First-principles data

At the r²SCAN+rVV10 shifted to the HSE06 gap level, monoclinic C6H4BCl3N2Se in C2/m, #12 shows a refractive index n along [010] at λ = 589 nm of 1.68, a 589 nm refractive index along an indicatrix axis inclined at 6° to a of 2.14 and a 589 nm index of refraction with vibration direction nearly normal to (001) of 2.52.
According to r²SCAN+rVV10, Pd(111) on CaMoO4(001) (scheelite structure) (remark: this method failed a lab check: a work of adhesion's change between two substrates) has a work of separation of 0.83 J m⁻², a work of adhesion (limited to the metal's work of cohesion) of 0.83 J m⁻² and a Young–Dupré contact angle of 124 deg.
According to r²SCAN with HSE06 band edges, interstitial Sn in Lu2Sn2O7 in Fd-3m (remark: further charges may be stable) has a zero-phonon line (ZPL) for electron capture at q = +3 of 2.33 eV, a Franck–Condon shift for electron capture at charge +3 of 1.34 eV, an average phonon energy ⟨ħω⟩ for electron trapping at a defect of charge +3 of 50 meV, a lower bound on the Huang–Rhys factor S for electron capture in charge state +3 of 26.9, a classical nonradiative multiphonon (NMP) barrier for electron capture in charge state +3 of 0.19 eV and an Eem (radiative e⁻ capture, initial charge +3) of 1.00 eV.
At the r²SCAN with HSE06 band edges level, an As-for-Se substitution (AsSe) in orthorhombic PtSeSn in Pca21, #29 shows a (0/-1) defect level above the top of the valence band of 0.01 eV and a (0/-1) defect level below the bottom of the conduction band of 0.64 eV.
According to DFT-r2SCAN, tetragonal N3TiZr2 in I4/mmm, #139 has a nearest-neighbour Zr–N distance of 2.16 Å and a nearest-neighbour Ti–N distance of 2.22 Å.
At the DFT-r2SCAN level, orthorhombic BHK2O2 in Cmc21, #36 shows a CBM effective mass of 2.30 m₀.
According to DFT-r2SCAN, ScHfRhZn in P4mm has an interband contribution to ε2 at 0.5 eV of 24, an interband contribution to ε2 at 0.75 eV of 17, an interband contribution to ε2 at 1 eV of 21, an interband contribution to ε2 at 1.25 eV of 31, an interband contribution to ε2 at 1.5 eV of 22 and an interband contribution to ε2 at 2 eV of 20.
At the r²SCAN+rVV10 level, Ni3PdSe8 in C2/m shows a formation energy from the elements of -0.3 eV atom⁻¹.
According to DFT-r2SCAN, hexagonal GaTmZn in P63/mmc, #194 has a real relative permittivity (n² − k²) at 633 nm of -6.8 and an ε″(633 nm) of 14.
According to r²SCAN+rVV10, cubic TmAu(111) grown on monoclinic In2Ge2O7(010) has a minimum atom–atom distance between film and substrate of 2.04 Å and an interface dipole (ID) of -1.60 eV.
According to DFT-r2SCAN, tetragonal B2RuV2 in P4/mbm, #127 has a C_abs/V of a small sphere in water (400–700 nm) of 9.6 μm²/μm³ and a C_abs/V of a small sphere in water (700–1350 nm) of 4.4 μm²/μm³.
According to r²SCAN+rVV10, a (110)-oriented monoclinic Cd2CuInSe4 surface in Cm, #8 has a surface formation energy of 0.5 J m⁻².
At the r²SCAN+U level, TbFe3(BO3)4 in R32 shows a valence-band separation Ev1 − Ev2 within the VBM spin channel of 0.15 eV.
According to DFT-r2SCAN, Ba2Pd6GeBi in C2/m has a bare intraband plasma frequency ħω_p of 2.73 eV, a smallest principal Drude plasma energy ħω_p of 2.09 eV, a ħω of the lowest plasmon of 9.09 eV, a solar absorptance of an opaque sample of 48 %, a light transmittance τv of a 10 nm layer of 28 % and a hyperbolic bandwidth of 0.00 eV.
At the r²SCAN+rVV10 level, beta-mercury sulfide in F-43m, #216 shows a crystal density of 7.54 g/cm^3, an energy relative to competing phases of 42 meV atom⁻¹ and an E_coh of 2.11 eV atom⁻¹. Experiment gives it a density of 7.73 g/cm³ (β (black), powder) and a cohesive energy of 95 kcal/mol (four-coordinate structure).
At the DFT-r2SCAN level, a (100)-oriented tetragonal Al4BaO12Sb2 surface in I4/m, #87 (terminated by half a plane of Ba over 2 O) shows a surface formation energy of 1.4 J m⁻².
At the r²SCAN+rVV10 level, tetragonal AgIn2SbTe2 in I-4m2, #119 shows a computed energy band gap of 0.1 eV.
At the r²SCAN+rVV10 level, the (10-10) surface of hexagonal Na3Bi in P63/mmc (ending in half a plane of Na over Na2Bi, from the bulk band edges) shows a surface ionization potential of 2.9 eV.
At the DFT-r2SCAN level, monoclinic O8PuS2Tl in C2/m, #12 shows a saturation magnetisation μ_0M_s of 0.30 T.
According to DFT-r2SCAN, orthorhombic GeKO4Rh in Imma, #74 has a computed energy band gap of 1.6 eV.
According to r²SCAN+rVV10, Co3PtTe8 in C2/m has a reflectance at 450 nm of 49 %, a reflectance at 550 nm of 56 %, a reflectance at 633 nm of 53 % and a reflectance at 650 nm of 53 %.
According to r²SCAN+rVV10 with HSE06 band edges, interstitial H in P2N6H10S in P21/c (in equilibrium with the phases into which the crystal would decompose) has a formation energy in the +1 charge state with the Fermi level at the valence band maximum of -1.57 eV, a formation energy in the 0 charge state with the Fermi level at the valence band maximum of 2.24 eV and a formation energy in the -1 charge state with the Fermi level at the valence band maximum of 4.71 eV.
According to r²SCAN+rVV10, orthorhombic AlGaN2(010) grown on hexagonal Co(10-11) (remark: an idealized interface; this method failed its lab check) has a static (relaxed-ion) inverse interfacial capacitance of -1.0 m²/F and a relaxed-ion EOT penalty of -0.4 Å.
According to DFT-r2SCAN, Ti3AuC in Cmcm has a Ti-3d N(EF) per eV per Ti atom of 0.88, an Au-5d N(EF) per eV per Au atom of 0.13 and a C-2p N(EF) per eV per C atom of 0.056.
At the PBEsol+SOC level, Ta substituting for Np in NpSi2 in C2/c (1 in 8) shows a density of states N(E) averaged over approximately EF ± 0.4 eV of 1.422 states/eV per atom, a M_tot per cell of 3.093 Bohr magnetons, a highest spin moment of any atom of 2.908 Bohr magnetons and a largest single-atom μ_orb (magnitude) of 2.628 Bohr magnetons.
At the r²SCAN + SOC level, ZnB3O4(OH)3 in P21/c shows a spin splitting ΔEVB of 0.00 meV, an α (VB spin splitting) of 0.00 eV Å, a CB spin splitting of 0.00 meV and a conduction band spin splitting parameter αc of 0.00 eV Å.
According to DFT-r2SCAN, tetragonal CdCu2Se4Si in I-42m, #121 has an elastic constant C11 of 92.0 GPa, an elastic constant C12 of 59.1 GPa, an elastic constant C13 of 55.8 GPa, an elastic constant C33 of 83.1 GPa, an elastic constant C44 of 35.8 GPa and an elastic constant C66 of 37.2 GPa.
At the DFT-r2SCAN level, MgCrO4 in P21/c shows a formation energy from the elements of -2.2 eV atom⁻¹. As measured, MgCrO4 (phase not stated) has a formation enthalpy of -318.3 kcal/mol.
At the DFT-r2SCAN level, Ba4La2RuSbO12 in C2/m shows an rms displacement of O along the a axis at 298 K of 0.111 Å, a root mean square displacement (RMSD) of O along the crystallographic b axis at 298 K of 0.122 Å and an rms thermal displacement of O atoms parallel to c at 298 K of 0.111 Å.
According to DFT-r2SCAN, orthorhombic perovskite sodium tantalate in Pnma, #62 has an electron Fröhlich parameter αe of 2.16, an electron polaron binding energy of 185 meV and a mean longitudinal optical phonon energy of 83 meV.
According to r²SCAN+U, wolframite-type manganese tungstate (remark: One compound that might be among its lowest competing phases, W25O73 (from the Materials Project, space group P2/c, with 196 atoms in its primitive cell), went uncalculated, so the energy above the hull may be too low) has an E_above_hull of 0.0 meV atom⁻¹.
At the r²SCAN+rVV10 level, trigonal BaHInPb in P3m1, #156 shows an occupation n_5p per Ba atom of 5.9, a barium 5p band centre (filled states only, valence band top at zero) of -14.05 eV, an occupation n_5s per In atom of 1.1, an indium 5s band centre (filled states only, valence band top at zero) of -6.09 eV, an occupation n_5p per In atom of 2.2 and an indium 5p band centre (filled states only, valence band top at zero) of -3.30 eV.